CuIn3Sb2Te2 in P-4m2, ε_[100] = -2%, uniaxial; HISS; computed smallest direct gap: 0.857 eV; energy relative to the unstrained cell: 2.794 meV/atom; uniaxial stress, positive in tension: -1.396 GPa
Mg2NiN2 in C2/m, (001) plane strained biaxially by +3%, remaining dimensions unchanged; HSE06 (remark: doubtful); computed smallest direct gap: 1.151 eV
Au2Ga2Se3Te in C2; r2SCAN0; computed smallest direct gap: 1.782 eV
BeCd3S4 in I-42m; LDA; computed smallest direct gap: 1.444 eV
In7PSb6 in I-4m2; HSE06; computed smallest direct gap: 0.292 eV
MgGaInSe2Te2 in C2; HISS; computed smallest direct gap: 2.264 eV
K3HCl2 in P-3m1, ε_[11-20] = -0.75%, uniaxial; M05; computed smallest direct gap: 6.212 eV
SiP in R3m; r2SCAN-L; computed smallest direct gap: 2.136 eV; vs observed: SiP (Cmc21): band gap 1.71 eV
Na3Mn2AsO6 in C2/m; HSE06; computed smallest direct gap: 2.606 eV; largest spin moment on one atom: 4.545 μB
CdHgSSe in Pmn21, (100) surface, 8.5 Å film; HISS; computed smallest direct gap: 2.379 eV
MgHgSe2 in I-42d; DD-r2SCANH; computed smallest direct gap: 2.000 eV
HgZn2S3 in P3m1, (11-20) surface, film 5.8 angstroms in thickness; HSE06; computed smallest direct gap: 2.755 eV